Computed values

Formula	Symmetry	Theory	Remark	B/G	Speed of sound (longitudinal) [km s⁻¹]	Sound velocity vT (shear mode) [km s⁻¹]	Debye velocity [km s⁻¹]	T_Debye [K]	Amorphous limit of the lattice thermal conductivity [W/mK]	lab value
ZrPt5Si	P4/mmm	r2SCAN meta-GGA	metallic, and in good metals electrons carry most of the heat	2.68	4.65	2.32	2.61	309	0.82	-
ScHfAg	Cmcm	r2SCAN meta-GGA	metallic, and in good metals electrons carry most of the heat	2.59	3.96	2.00	2.24	243	0.59	-
bcc Be	-	r2SCAN meta-GGA	metallic, and in good metals electrons carry most of the heat	1.53	11.4	6.76	7.49	1123	3.5	Be (P63/mmc): longitudinal speed of sound = 12.89 km/s (isotropic), transverse speed of sound = 8.88 km/s (isotropic), mean speed of sound = 9.665 km/s (Debye average of CRC Handbook measured speeds), Debye temperature = 1390 K (single crystal, crystalline state)
Mg2Rh4AlSn	P4/mmm	r2SCAN meta-GGA	metallic, and in good metals electrons carry most of the heat	1.76	5.90	3.35	3.73	454	1.2	-
Pb2Te3	C2/c	r2SCAN+rVV10	-	2.24	2.52	1.33	1.49	137	0.27	-
ordered MnCoNiIn0.5Ga0.5	P-4m2	r2SCAN meta-GGA	metallic, and in good metals electrons carry most of the heat	1.86	5.62	3.14	3.50	446	1.2	-
Sr3MoO6	C2/m	r2SCAN meta-GGA	-	3.30	5.57	2.59	2.92	354	0.99	-
rhombohedral CsPbF3	-	r2SCAN meta-GGA	-	4.79	2.66	1.07	1.22	129	0.34	-
KNd2CuS4	Cmcm	r2SCAN meta-GGA	-	1.75	4.59	2.61	2.91	297	0.64	-
CaBi7Ti6O24	P1	r2SCAN meta-GGA	-	1.59	4.66	2.73	3.02	385	1.0	-
Y4NiAl12	Im-3m	r2SCAN meta-GGA	metallic, and in good metals electrons carry most of the heat	1.22	6.84	4.28	4.71	531	1.2	-
Cs3PaPu2S6	C2/m	r2SCAN+rVV10	metallic, and in good metals electrons carry most of the heat	1.71	3.45	1.98	2.20	211	0.43	-